{"formula": "BeZnSeTe", "sg": "Pmm2", "case": "+1.2% biaxial strain in the (100) plane", "xc": "PBE+D3(BJ)", "static dielectric constant": 16}
{"formula": "witherite (BaCO3)", "sg": "Pnma", "xc": "r²SCAN", "static dielectric constant": 7, "expt.": "static permittivity = 8.5 (at 167 kHz)"}
{"formula": "ordered AlAs0.75P0.25", "sg": "P-43m, no. 215", "xc": "PBEsol", "remark": "doubtful", "static dielectric constant": 11}
{"formula": "ordered AlP0.5As0.5", "sg": "P-4m2, no. 115", "xc": "r²SCAN", "static dielectric constant": 10}
{"formula": "NaTaO3", "sg": "R3c", "xc": "r2SCAN+rVV10", "static dielectric constant": 92, "expt.": "NaTaO3 (Pnma): static permittivity = 113.8 (polycrystal, microwave measurement at 3.52 GHz)"}
{"formula": "NaCl-type calcium telluride", "xc": "PBEsol", "static dielectric constant": 12}
{"formula": "B2 cesium chloride", "case": "+1.5% biaxial strain in the (110) plane", "xc": "PBE", "static dielectric constant": 11, "expt.": "unstrained CsCl (Pm-3m): static permittivity = 7.2"}
{"formula": "YAl3N4", "sg": "Cmmm, no. 65", "case": "-1.5% biaxial strain in the (001) plane", "xc": "PBE", "static dielectric constant": 46}
{"formula": "RbAuSe", "sg": "Cmcm, no. 63", "case": "+3% biaxial strain in the (001) plane", "xc": "PBEsol", "static dielectric constant": 9}
{"formula": "TlNbO4", "sg": "P2/c, no. 13", "xc": "r²SCAN", "static dielectric constant": 26}
{"formula": "corundum-type indium oxide", "sg": "R-3c, no. 167", "case": "+3% shear strain between [1-100] and [0001]", "xc": "r²SCAN", "static dielectric constant": 12}
{"formula": "ScYN2", "sg": "R3m, no. 160", "xc": "PBEsol", "static dielectric constant": 13}
{"formula": "Rb2CuScBr6", "sg": "Fm-3m", "xc": "r²SCAN", "static dielectric constant": 17}
{"formula": "YbZrO3", "sg": "R3c, no. 161", "xc": "r²SCAN", "static dielectric constant": 25}
{"formula": "otavite (cadmium carbonate)", "xc": "HSE06", "static dielectric constant": 10}
{"formula": "K2ZrAs2O6", "sg": "R-3m, no. 166", "xc": "HSE06", "static dielectric constant": 17}